DFT results

compound & space group & system & observed & functional & remark & result \\
\hline
Bi₂Sb₂S₃ & R3̄m & positive charge carriers (holes) & - & HSE06 + spin-orbit coupling & - & maximum S²σ/τ at 300 K 13 ×10¹⁰ W/(m K² s); maximum S²σ/τ at 600 K 28 ×10¹⁰ W/(m K² s); maximum S²σ/τ at 900 K 31 ×10¹⁰ W/(m K² s) \\
Ba5PdAg2 & C2/c & - & - & r2SCAN meta-GGA & - & Ba 5p orbital occupancy per atom 6.0; centroid of the occupied Ba 5p PDOS (E_F = 0) -14.48 eV; Pd 4d orbital occupancy per atom 9.7; centroid of the occupied Pd 4d PDOS (E_F = 0) -2.97 eV; Ag 4d orbital occupancy per atom 9.9; centroid of the occupied Ag 4d PDOS (E_F = 0) -4.90 eV \\
amorphous As27Si23Se50 & - & - & - & r2SCAN+rVV10 & a learned potential made the glass & harmonic heat capacity at 500 K 0.363 kJ/(kg K); harmonic heat capacity at 600 K 0.367 kJ/(kg K) \\
Sn₄AuNiSr₂ & Amm2 & - & - & r2SCAN meta-GGA & metallic, and in good metals electrons carry most of the heat & B/G 2.06; longitudinal speed of sound 3.68 km s⁻¹; shear wave velocity 2.00 km s⁻¹; average elastic wave velocity v_m 2.23 km s⁻¹; Debye temp. 224 K; κ_min 0.49 W/(m K) \\
(404̄1)-oriented TaZr₆Ba₆TlO₂₁ surface & R3̄ & - & - & r2SCAN meta-GGA & - & surface formation energy 1.37 J/m² \\
Ag₄Se & I4/m & - & - & r2SCAN meta-GGA & - & electric field gradient (EFG) V_zz at silver nuclei 2.54 ×10²¹ V/m²; Ag-site field-gradient asymmetry parameter 0.45; electric field gradient (EFG) V_zz at selenium nuclei -11.1 ×10²¹ V/m²; Se-site field-gradient asymmetry parameter 0.00 \\
(100)-oriented SnNi₂Tm₂ surface & P4/mbm & outermost layer Tm, subsurface Ni & - & r2SCAN meta-GGA & - & surface formation energy 1.46 J/m² \\
ZrMn₄Ag₃O₁₂ & Im3̄ & - & - & r2SCAN+U & - & Ag magnetic moment -0.38 Bohr magnetons; Mn magnetic moment 3.08 Bohr magnetons; Zr magnetic moment 0.04 Bohr magnetons; O magnetic moment -0.16 Bohr magnetons \\
Mo₃TlFr₂F₁₂ & R3̄m & - & - & r2SCAN+U & - & F 2p orbital occupancy per atom 5.6; F 2p-band center vs. VBM (occupied states) -4.61 eV \\
CsCl-type ruthenium aluminide & - & - & shear modulus 106 GPa (polycrystal, experimental column of Table 8), Young's modulus 271 GPa (polycrystal, experimental column of Table 8), Poisson's ratio 0.28 (polycrystal, experimental column of Table 8) & HSE06+D3 & - & shear modulus (isotropic average) 132 GPa; Young's modulus of a randomly oriented polycrystal 336 GPa; isotropic Poisson's ratio 0.274; stiffness matrix element C11 397 GPa; stiffness matrix element C12 174 GPa; stiffness matrix element C13 174 GPa \\
PdMg₂La & Cmcm & - & - & r2SCAN meta-GGA & - & imaginary part of the interband dielectric function at 0.5 eV 61; imaginary part of the interband dielectric function at 0.75 eV 44; imaginary part of the interband dielectric function at 1 eV 32; imaginary part of the interband dielectric function at 1.25 eV 27; imaginary part of the interband dielectric function at 1.5 eV 26; imaginary part of the interband dielectric function at 2 eV 20 \\
1L arsenene/vanadium nitride (100) & - & - & - & r2SCAN+rVV10 with HSE06 band edges & this method failed a lab check: a barrier's change between two contacts, against spectra & Schottky barrier to the conduction band 0.376 eV; Schottky barrier to the valence band 1.73 eV \\
Bi2WO6 & Aea2 & (131) surface & - & r2SCAN meta-GGA & may be polar & surface formation energy 1.08 J/m² \\
AlO(OH) & Pmn21 & - & - & RPBE & - & stiffness matrix element C33 245 GPa; stiffness matrix element C44 117 GPa; stiffness matrix element C66 104 GPa \\
(001)-oriented AgOF surface & P2₁/c & - & - & r2SCAN meta-GGA & may be polar & surface formation energy 0.34 J/m² \\
Ruddlesden-Popper Cu₂K₃F₇ & - & - & - & r2SCAN meta-GGA & - & compression modulus 59 GPa \\
BaSnO3 & Cmcm & - & BaSnO3 (Pm-3m): refractive index 2.07; BaSnO3 (cubic perovskite, Pm-3m): electronic permittivity 4.3 (single crystal, 300 K, spectroscopic ellipsometry) & r2SCAN+D3(BJ)-ATM & - & mean electronic dielectric constant ε_∞ 4.245; static refractive index n(0) averaged over directions 2.060 \\
In₂MnSe₂S₂ & C2 & - & - & r2SCAN+rVV10 & - & splitting between the top valence band and the next same-spin band 0.05 eV \\
As₂SiO₅ & Cmc2₁ & - & - & GGA-PBEsol & - & calculated lowest direct band-gap energy E_dir 3.411 eV \\
galena (PbS) & Fm-3m & Li on Pb's site, in the growth that favours it most & - & r2SCAN+rVV10 with HSE06 band edges & - & formation energy ΔE_f with the Fermi level at the center of the bandgap -0.07 eV \\
PdMnP & Pmmn & spins up-up-down-down & - & r2SCAN meta-GGA & - & magnetic moment per atom 0.00 Bohr magnetons per atom \\
ScZrGa4 & F-43m & - & - & HSE06 hybrid DFT & without LO-TO splitting & highest Γ-point phonon frequency 302 cm-1 \\
Mg₂Ca₃Sb₄ & C2/m & - & - & r2SCAN+rVV10 & - & imaginary part of the interband dielectric function at 3 eV 16; imaginary part of the interband dielectric function at 5 eV 8.4 \\
GaLaCaO₄ & Pnma & - & - & r2SCAN meta-GGA & - & magnitude of the La quadrupole coupling constant 64.7 MHz; highest-frequency La NQR line 13.8 MHz; electric field gradient (EFG) V_zz at gallium nuclei -5.99 ×10²¹ V/m²; Ga-site field-gradient asymmetry parameter 0.12; magnitude of the Ga quadrupole coupling constant 24.8 MHz; highest-frequency Ga NQR line 12.4 MHz \\